When Zr3Be2B4 in C2/m, no. 12 is calculated with r²SCAN, the atomic volume is 11 Å3/atom.

We ran r²SCAN on V4InAlC2 in P-6m2, no. 187 and found that its atomic volume is 13 Å3/atom.

We ran r2SCAN+rVV10 on As8Te3 in R-3m and found that its atomic volume is 24 Å3/atom.

We ran r²SCAN on Hg2Zn3S2Te3 in R3m, no. 160 (-1% (10-10) biaxial strain) and found that its atomic volume is 27 Å3/atom.

When GaV3O6 in Ia-3, no. 206 is calculated with r2SCAN+U, the atomic volume is 10 Å3/atom.

When HfZr2NiIr2Al3 in Amm2 is calculated with r²SCAN, the atomic volume is 17 Å3/atom.

We ran r2SCAN+SOC on Cd2RhAl3 in R-3m, no. 166 (at 10 GPa) and found that its atomic volume is 16 Å3/atom.

When Ti4ON in P2/m, no. 10 is calculated with r²SCAN, the atomic volume is 12 Å3/atom.

We ran r²SCAN on Nd6Mg23C in Fm-3m and found that its atomic volume is 25 Å3/atom. In experiments on Nd6Mg23C (Fm-3m), the volume is 25.16 Å³/atom (298 K, diffraction).

We ran LDA on V2FeNi3 in P4/mmm and found that its atomic volume is 11 Å3/atom.

When Cs2OsCl5F in I4mm is calculated with r2SCAN+rVV10, the atomic volume is 28 Å3/atom.

When UP2O7 in P1, no. 1 is calculated with r2SCAN+U, the atomic volume is 17 Å3/atom. Experimentally, UP2O7 (Pna21) has a volume of 13.00 Å³/atom (diffraction).